r2SCAN run on pyrochlore Hf2La2O7 [Fd-3m] (remark: without LO-TO splitting) finished: maximum zone-center phonon frequency (no LO-TO splitting) = 756 cm-1 [expt.: highest zone-centre phonon = 755 cm⁻¹ (pyrochlore, powder, highest Raman-active mode, F2g, Raman spectroscopy)]
r2SCAN+D3(BJ)-ATM run on C18H18Br2N2O2 [P-1], at 1 GPa finished: atomic volume = 9.5 Å3/atom [expt.: C18H18Br2N2O2 (P-1) at ambient pressure: volume = 10.70 Å³/atom (296 K, diffraction)]